Calculated properties

Within HSE06 hybrid DFT, C12H8CuN8NiO4 (space group No. 15) is found to have a calculated VBM–CBM gap of 3.1 eV. Within r²SCAN with HSE06 band edges, a Li_Sr center in tetragonal SrSnO3 (space group No. 140) is found to have a ZPL of the conduction-band-to-defect transition (initial charge state 0) of 2.49 eV, a relaxation energy for electron capture in charge state 0 of 1.03 eV, an average phonon energy ⟨ħω⟩ for electron trapping at a defect of charge 0 of 50 meV, a Huang–Rhys factor (lower bound) for electron capture in the 0 charge state of 20.4, a classical barrier for electron capture by multiphonon emission at a center of charge 0 of 0.52 eV and an emission peak energy for radiative electron capture in charge state 0 of 1.46 eV. Within HSE06 hybrid DFT, Li2Ni3SbO8 (space group R-3) is found to have a max. abs. magnetic moment per Ni atom (within atomic spheres) of 0.89 μ_B. A Mg_Li center in half-Heusler LiAlGe (in the growth environment that most promotes this defect) was studied in r²SCAN with HSE06 band edges, where its defect formation energy at the valence band maximum (q = +1) equals 0.22 eV and its defect formation energy at the valence band maximum (q = 0) equals 0.62 eV. Ba2GaSnS5 (space group No. 36) was studied in r²SCAN+rVV10, where its mean atoms-in-molecules (AIM) basin volume for Ba equals 25.7 Å^3, its mean atoms-in-molecules (AIM) basin volume for Ga equals 13.1 Å^3, its mean atoms-in-molecules (AIM) basin volume for Sn equals 18.2 Å^3 and its mean atoms-in-molecules (AIM) basin volume for S equals 29.5 Å^3. Cr2NiSn3 (space group No. 65) was studied in HSE06 hybrid DFT, where its D(E) averaged from about 0.2 eV below to about 0.2 eV above EF equals 0.372 states/eV per atom and its largest local spin magnetic moment μ_spin equals 3.719 μ_B. Within r2SCAN meta-GGA, Sc2Ni5AlB2 (space group No. 127) is found to have a principal EFG component Vzz at the Sc site of -2.22 ×10²¹ V/m², an EFG asymmetry parameter η at the Sc site of 0.10, a magnitude of the Sc quadrupole coupling constant of 11.8 MHz, a maximum scandium nuclear quadrupole resonance (NQR) frequency of 2.52 MHz, a principal EFG component Vzz at the Al site of 0.96 ×10²¹ V/m² and an EFG asymmetry parameter η at the Al site of 0.00. Within r²SCAN shifted to the HSE06 gap + SOC, KBiMgI6 (space group P312) is found to have a n∞ of 2.25, a clamped-ion dielectric permittivity ε(∞) of 5.06, an index of refraction at 589 nm of 2.58, a double refraction at long wavelengths of 0.084, a birefringence (λ = 589 nm) of 0.167 and an optical absorption edge at 1 μm⁻¹ (direct transitions only) of 2.40 eV. Within GGA-PBEsol, RhPt3 (space group Pm-3m) is found to have an atomic volume of 15 Å³ per atom. ordered Sn0.125Si0.875 (space group No. 25) (pressurized to 1 GPa) was studied in GGA-PBEsol, where its atomic volume equals 21 Å³ per atom. Within r2SCAN meta-GGA, Ti4Co3Ni (space group R-3m) is found to have a C11 of 266 GPa, a C12 of 111 GPa, a C13 of 101 GPa, a C33 of 277 GPa, a C44 of 69.6 GPa and a C14 of -13.6 GPa. Within r2SCAN meta-GGA, Pd7Sb3 (space group C2/m) is found to have an ωp of 4.23 eV, a square root of the mean-square Fermi velocity of 5.20 ×10⁵ m/s, a resistivity–mean free path product (ρλ) of 15.4 ×10⁻¹⁶ Ω m², a minimum plasma energy ħω_p of 3.63 eV, a maximum plasma frequency of 4.54 eV and a resistivity × MFP along the best axis of 13.2 ×10⁻¹⁶ Ω m². Within r²SCAN+rVV10, the YTaO4 (001)/LuPO4 (110) interface is found to have a work of separation W_sep of 1.20 J m-2, a d_min (film–substrate) of 2.17 Å and an interface dipole Δ of 0.185 eV. Within r2SCAN meta-GGA, CuAlHfS4 (space group No. 74) is found to have a shear modulus of 42.4 GPa, a Young's modulus of elasticity of 110 GPa, a Poisson ratio of 0.30, a mass density of 5.01 g/cm3, a hydrostatic bulk modulus of 91.9 GPa and a universal elastic anisotropy index of 0.60. Within r2SCAN meta-GGA, Na4UO5 (space group No. 87) is found to have a formation energy from the elements of -2.5 eV per atom. Experiment gives Na4UO5 (I4/m) a formation enthalpy of -2457 kJ/mol (298.15 K, assessed value quoted from a thermodynamic review). Cu2Nb8O21 (space group No. 12) was studied in r²SCAN + SOC (remark: The undoped crystal's own electrons and holes change the coefficient by 10 μV/K or more up to 10¹⁸ per cm³ at 600 K and up to 10¹⁹ at 900 K, and the second set's often at heavier doping and lower temperature too. Those values, of which some even have their sign reversed, hang on the gap, and on giving electrons and holes the same relaxation time. r2SCAN usually makes a gap too narrow. HSE06 gives these bands a gap of 2.09 eV; The holes are so heavy that they may hop rather than move in bands, which the calculation assumes), where its undoped thermopower S at 600 K with relaxation time inversely proportional to the DOS equals -775 uV/K and its undoped thermopower S at 900 K with relaxation time inversely proportional to the DOS equals -490 uV/K. BeTe (110) with a Cr overlayer was studied in r2SCAN meta-GGA, where its interfacial energy equals 1.89 J m-2. Within r²SCAN with HSE06 band edges, Al vacancy in ScAlN2 (space group Pmc21) is found to have a (+3/+1) thermodynamic transition level above the valence band edge of 0.95 eV, a (+3/+1) thermodynamic transition level below the conduction band edge of 3.27 eV, a (+1/0) thermodynamic transition level above the valence band edge of 1.42 eV, a (+1/0) thermodynamic transition level below the conduction band edge of 2.80 eV, a (-2/-3) thermodynamic transition level above the valence band edge of 1.98 eV and a (-2/-3) thermodynamic transition level below the conduction band edge of 2.25 eV. Mg2Pt5Au (space group No. 55) was studied in r2SCAN meta-GGA, where its ωp equals 4.50 eV, its square root of the mean-square Fermi velocity equals 3.88 ×10⁵ m/s, its resistivity–mean free path product (ρλ) equals 10.7 ×10⁻¹⁶ Ω m², its minimum plasma energy ħω_p equals 4.15 eV, its maximum plasma frequency equals 4.71 eV and its resistivity × MFP along the best axis equals 9.93 ×10⁻¹⁶ Ω m². Within r²SCAN+rVV10, Cs2HfS3 (space group Cmcm) is found to have a calculated direct gap Eg^dir of 2.33 eV and a calculated band gap in the presence of spin-orbit coupling of 2.32 eV. Within r²SCAN+rVV10, amorphous Hf-O-N (N/(N+O) = 0.5) (remark: a learned potential made the glass) is found to have an electronic dielectric constant of 6.14 and an ε_static of 26.1. Within r2SCAN meta-GGA, Ti4O (space group Pmmm) is found to have a shear modulus of 96 GPa and a Young's modulus of elasticity of 237 GPa. Within HSE06 hybrid DFT, BaAl2Br8 (space group P2/c) is found to have a calculated VBM–CBM gap of 5.5 eV. MnSnGe2Br8 (space group No. 2) was studied in r²SCAN+U+rVV10, where its n-type DOS effective mass equals 1.4 mₑ, its electron effective density of states (Nc) at room temperature equals 4e+19 cm^-3, its spacing of the two lowest conduction bands in the spin channel of the CBM equals 0.10 eV, its valence-band hole effective mass equals 0.99 mₑ, its valence band DOS mass equals 1.3 mₑ and its 300 K effective density of valence-band states NV equals 3.6e+19 cm^-3.